formula & space group & case & method & result & experiment \\
\hline
SrPbFe$_{2}$O$_{5}$ & P4/nmm, no. 129 & - & r²SCAN & D$_{calc}$ 6.79 g cm⁻³; E$_{coh}$ 5.00 eV/atom & - \\
magnesium aluminium oxide spinel & - & -1% uniaxial strain along [001] & GGA-PBEsol & V/N 9.5 Å3/atom & unstrained MgAl2O4 (Fd-3m): volume 9.87 Å³/atom (diffraction) \\